Calculated properties

According to PBEsol, wurtzite gallium arsenide has an atomic volume of 23 A^3/atom. When GaAs (F-43m) is measured, the volume is 22.59 Å³/atom (diffraction).
At the r2SCAN with HSE06 band edges level, the Mg vacancy in orthopyroxene magnesium metagermanate (8c (0.16, 0.12, 0.51)) (remark: further charges may be stable) shows a photoluminescence linewidth at room temperature for recombination of a conduction-band electron with the defect in charge state -1 of 0.73 eV.
At the r²SCAN level, rock-salt calcium selenide (space group Fm-3m, no. 225) shows a magnetic moment of 0.0 μB/atom.
At the r²SCAN level, a trigonal Na2BaMg(PO4)2(10-10) slab (space group P-3, no. 147) (outermost layer a half layer of BaMg, subsurface O) shows a shift of the outer Mg atoms toward the vacuum, relative to the slab midplane of -0.70 Å and a shift of the outer Ba atoms toward the vacuum, relative to the slab midplane of -0.31 Å.
At the LDA+U level, tetragonal GdIr2Si2 (space group I4/mmm, no. 139) (ε_biax = +2% in the (001) plane, all other strains zero) shows a magnetic moment of 0.0 μB/atom.
According to HSE06, monoclinic BaPtAs2 (space group Cm, no. 8) has a theoretical Eg of 0.0 eV.
At the HISS level, a slab model of the (110) surface of platinum silicide (with a thickness of about 8 Å) shows an average DOS within approximately ±0.2 eV of the Fermi level of 0.204 states/eV per atom.
According to r2SCAN with HSE06's shift, amorphous zirconium hafnium oxide (Hf/(Zr+Hf) = 0.47) (remark: a learned potential made the glass) has a theoretical band gap energy by the Tauc method of 5.199 eV and an index of refraction at 633 nm of 2.141.